beryllium arsenide (Be3As2) [I-42d] by r2SCAN+rVV10 => ρ_calc 4.01 g/cc, energy above the convex hull of competing phases -31 meV atom⁻¹, atomization energy per atom 3.73 eV/atom
AgCrCs4As3 [P21/m] by r2SCAN meta-GGA => ΔH_f -0.48 eV/atom
PdCs2GeCl6 [Fm-3m] by r2SCAN+rVV10 => magnetization M 0.00 μB per atom
niobium diphosphide (NbP2) [P6/mmm] by r2SCAN+D3(BJ) => average DOS within approximately ±0.2 eV of the Fermi level 0.639 states/eV per atom, average v_F 6.884 10⁵ m/s
Ra2SbI [Fm-3m] by HSEsol => theoretical energy gap 1.41 eV
MoCaBa3O7 [P21/m], gap: G0W0, wavelength: 589, thickness: 500 by r2SCAN meta-GGA => theoretical Kane parameter E_p for the transition across the lowest direct bandgap 0.02 eV
ZnCdSSe [P3m1] by GGA-PBEsol => harmonic mean of the directional hole effective masses 0.261 m_e
Ta2TiS6 [P-31m] by r2SCAN+rVV10, for the best-conducting or the mean polarisation => lowest plasmon energy (best-conducting or mean polarization) 21.60 eV
V3Sb [Pm-3n], on the lattice of Nb3Sb by GGA-PBE => lowest zone-center optical phonon frequency (negative if imaginary) -70.71 cm⁻¹
zinc silicon diarsenide (ZnSiAs2) [P-4m2] by PET-OMAD, Reuss's bound at 300 K (on a structure that the potential relaxed and DFT didn't) => Reuss bulk modulus at room temperature from a machine-learning interatomic potential 70 GPa
Mn3Pt [I4/mmm] by r2SCAN meta-GGA => cell volume per atom 14.6 Å³/atom [lab value: Mn3Pt (Pm-3m): volume = 14.08 Å³/atom (diffraction)]
scheelite-type lutetium(III) phosphate by r2SCAN meta-GGA => ρ_calc 7.18 g/cc, energy above the convex hull of competing phases 78 meV atom⁻¹, atomization energy per atom 6.36 eV/atom [lab value: LuPO4 (I41/amd): density = 6.5 g/cm³ (single crystal, Ce-activated)]
rock-salt lanthanum monoselenide by GGA-PBEsol => electrical resistivity of a square nanowire 8 nm wide at room temperature 29.3 μΩ·cm
InAuY [P-62m] by GGA-PBE => ρ_calc 9.55 g/cc, energy above the convex hull of competing phases -54 meV atom⁻¹, atomization energy per atom 3.96 eV/atom, density of states at the Fermi level 0.38 per eV per atom
WZnMg2O6 [R3] by HSE06 hybrid DFT => ΔH_f -2.29 eV/atom
AlGa2Co4Mn [P4/mmm] by r2SCAN meta-GGA => cell volume per atom 11.6 Å³/atom
Mo3Re [Fm-3m] by GGA-PBEsol => logarithmically averaged phonon energy ħω_log 18.7 meV, clean-limit London penetration depth 32 nm, superconducting coherence length in the clean limit 34 nm, relative spread of the superconducting gap Δ_k across the Fermi surface 37 %, λ_ep⟨(ħω)²⟩ 403 meV²
Nb3Na2KO9 [P3c1] by r2SCAN+rVV10 => ρ_calc 4.57 g/cc, energy above the convex hull of competing phases 15 meV atom⁻¹, atomization energy per atom 6.06 eV/atom
KH4Cl5 [I41/a] by HSE06 hybrid DFT => theoretical smallest direct band-gap energy E_g,dir 7.19 eV
CuAu-ordered Ga0.5Al0.5N, -0.5% biaxial strain in the (001) plane by GW (G₀W₀@PBE) => theoretical energy gap 4.35 eV
Cd2Ti3C2 [R-3m] by r2SCAN meta-GGA => ρ_calc 6.48 g/cc, energy above the convex hull of competing phases -51 meV atom⁻¹, atomization energy per atom 5.19 eV/atom, density of states at the Fermi level 0.32 per eV per atom
lanthanum orthoborate (LaBO3) [R-3c] by r2SCAN meta-GGA => magnetization M 0.00 μB per atom
TaMnB4 [R3m] by GGA-PBE (remark: doubtful: it includes the strain energy of another functional's geometry) => ΔH_f -0.44 eV/atom
LiGeSbTe3 [P3m1] by HSE06 hybrid DFT => theoretical energy gap 1.08 eV